DFT results

Task: estimate the PBEsol+DMFT at 600 K with a fixed double counting, paramagnetic result for YFe2Ge2 (I4/mmm) (double counting: fixed, kelvin: 600).
Answer: paramagnet's gap by DMFT 0.0 eV, mass enhancement by DMFT 3.4, electronic heat capacity coefficient γ by DMFT, per formula unit 57.8 mJ/(mol K²), lasting local moment by DMFT 1.6 μB and instantaneous local moment by DMFT 2.24 μB
In experiments on YFe2Ge2 (I4/mmm), the band gap is 0 eV (a metal, no gap). In experiments on YFe2Ge2 (ThCr2Si2 type, I4/mmm), the Sommerfeld coefficient is 100 mJ/(mol K²) (heat capacity).

Task: estimate the PBEsol+DMFT at 600 K, paramagnetic result for VCaO3 (#74) (double counting: following, kelvin: 600).
Answer: paramagnet's gap by DMFT 0.0 eV, mass enhancement by DMFT 1.7, electronic heat capacity coefficient γ by DMFT, per formula unit 9.0 mJ/(mol K²), paramagnet's largest lasting local moment along one axis by DMFT 0.4 μB and largest instantaneous local moment along one axis by DMFT 1.57 μB
When VCaO3 (Pnma) is measured, the Sommerfeld coefficient is 9.25 mJ/(mol K²) (below 20 K, by heat-pulse calorimetry, on a polycrystal).

Q: What does PBEsol+DMFT at 600 K with a fixed double counting, paramagnetic give for Co3B (Pnma)?
A: The paramagnet's gap by DMFT is 0.0 eV, the mass enhancement by DMFT is 1.9, the electronic heat capacity coefficient γ by DMFT, per formula unit is 40.6 mJ/(mol K²), the largest instantaneous local moment along one axis by DMFT is 1.53 μB and the paramagnet's largest lasting local moment along one axis by DMFT is 0.5 μB.
Experiment gives Co3B (Pnma) a band gap of 0 eV (a metal, no gap) and a Sommerfeld coefficient of 21.148 mJ/(mol K²).

Task: estimate the PBEsol+DMFT at 600 K with a fixed double counting, paramagnetic result for FePd3 (P63/mmc) (double counting: fixed, kelvin: 600).
Answer: paramagnet's gap by DMFT 0.0 eV, mass enhancement by DMFT 6.2, electronic heat capacity coefficient γ by DMFT, per formula unit 110.4 mJ/(mol K²), paramagnet's largest lasting local moment along one axis by DMFT 3.0 μB and largest instantaneous local moment along one axis by DMFT 3.16 μB
Measurements on FePd3 (Pm-3m) find a band gap of 0 eV (a metal, no gap) and a Sommerfeld coefficient of 32.68 mJ/(mol K²) (atomically ordered alloy).

Task: estimate the PBEsol+DMFT at 600 K, paramagnetic result for NaCo2O4 (Pmmn) (double counting: following, kelvin: 600).
Answer: paramagnet's gap by DMFT 0.0 eV, mass enhancement by DMFT 1.8, electronic heat capacity coefficient γ by DMFT, per formula unit 26.1 mJ/(mol K²), paramagnet's largest lasting local moment along one axis by DMFT 0.5 μB and largest instantaneous local moment along one axis by DMFT 1.34 μB
Measurements on NaCo2O4 (P63/mmc) find a Sommerfeld coefficient of 49.98 mJ/(mol K²) (approximate value).

Q: What does PBEsol+DMFT at 600 K with a fixed double counting, paramagnetic give for CuAl2-type Fe2B (double counting: fixed, kelvin: 600)?
A: The paramagnet's gap by DMFT is 0.0 eV, the mass enhancement by DMFT is 2.5, the electronic heat capacity coefficient γ by DMFT, per formula unit is 46.1 mJ/(mol K²), the paramagnet's largest lasting local moment along one axis by DMFT is 1.1 μB and the largest instantaneous local moment along one axis by DMFT is 2.03 μB.
In experiments on Fe2B (I4/mcm), the band gap is 0 eV (a metal, no gap) and the Sommerfeld coefficient is 10.641 mJ/(mol K²).

Task: estimate the PBEsol+DMFT at 600 K with a fixed double counting, paramagnetic result for Fe2BaAs2 (#139) (double counting: fixed, kelvin: 600).
Answer: paramagnet's gap by DMFT 0.0 eV, mass enhancement by DMFT 3.1, electronic heat capacity coefficient γ by DMFT, per formula unit 33.3 mJ/(mol K²), paramagnet's largest lasting local moment along one axis by DMFT 1.5 μB and largest instantaneous local moment along one axis by DMFT 2.28 μB
Experiment gives Fe2BaAs2 (I4/mmm) a Sommerfeld coefficient of 5.1 mJ/(mol K²). Experiment gives Fe2BaAs2 (phase not stated) a band gap of 0 eV (a metal, no gap).

Task: estimate the PBEsol+DMFT at 600 K with U = 6.8 eV, J = 0.88 eV and a fixed double counting, paramagnetic result for GaNi3 (#221) (u: 6.8, j: 0.88, double counting: fixed, kelvin: 600).
Answer: paramagnet's gap by DMFT 0.0 eV, mass enhancement by DMFT 1.5, electronic heat capacity coefficient γ by DMFT, per formula unit 20.2 mJ/(mol K²), paramagnet's largest lasting local moment along one axis by DMFT 0.2 μB and largest instantaneous local moment along one axis by DMFT 1.01 μB
When GaNi3 (Cu3Au type, Pm-3m) is measured, the band gap is 0 eV (a metal, no gap) and the Sommerfeld coefficient is 24 mJ/(mol K²).

Task: estimate the PBEsol+DMFT at 600 K with a fixed double counting, paramagnetic result for filled skutterudite Fe4SrSb12.
Answer: paramagnet's gap by DMFT 0.0 eV, mass enhancement by DMFT 1.6, electronic heat capacity coefficient γ by DMFT, per formula unit 121.0 mJ/(mol K²), largest instantaneous local moment along one axis by DMFT 1.76 μB and paramagnet's largest lasting local moment along one axis by DMFT 0.7 μB
As measured, it has a band gap of 0 eV (filled skutterudite, a metal, no gap) and a Sommerfeld coefficient of 87 mJ/(mol K²) (filled skutterudite, C/T extrapolated to 0 K).

Q: What does PBEsol+DMFT at 600 K with a fixed double counting, paramagnetic give for cubic CoSe2 (double counting: fixed, kelvin: 600)?
A: The paramagnet's gap by DMFT is 0.0 eV, the mass enhancement by DMFT is 2.5, the electronic heat capacity coefficient γ by DMFT, per formula unit is 17.3 mJ/(mol K²), the paramagnet's largest lasting local moment along one axis by DMFT is 0.7 μB and the largest instantaneous local moment along one axis by DMFT is 1.52 μB.
In the lab, CoSe2 (Pa-3) shows a band gap of 0 eV (a metal, no gap). In the lab, CoSe2 (pyrite, Pa-3) shows a Sommerfeld coefficient of 18 mJ/(mol K²) (single crystal).

Q: What does PBEsol+DMFT at 600 K with a fixed double counting, paramagnetic give for filled skutterudite Fe4CaSb12 (double counting: fixed, kelvin: 600)?
A: The paramagnet's gap by DMFT is 0.0 eV, the mass enhancement by DMFT is 1.6, the electronic heat capacity coefficient γ by DMFT, per formula unit is 125.1 mJ/(mol K²), the paramagnet's largest lasting local moment along one axis by DMFT is 0.7 μB and the largest instantaneous local moment along one axis by DMFT is 1.76 μB.
In the lab, Fe4CaSb12 (filled skutterudite, Im-3) shows a band gap of 0 eV (a metal, no gap) and a Sommerfeld coefficient of 118 mJ/(mol K²) (C/T extrapolated to 0 K).

Q: What does PBEsol+DMFT at 600 K, paramagnetic give for K2NiF4-type RuSr2O4 (double counting: following, kelvin: 600)?
A: The paramagnet's gap by DMFT is 0.0 eV, the mass enhancement by DMFT is 2.2, the electronic heat capacity coefficient γ by DMFT, per formula unit is 21.1 mJ/(mol K²), the paramagnet's largest lasting local moment along one axis by DMFT is 1.0 μB and the largest instantaneous local moment along one axis by DMFT is 1.79 μB.
Experimentally, RuSr2O4 (K2NiF4-type, I4/mmm) has a Sommerfeld coefficient of 38.99 mJ/(mol K²) (specific heat).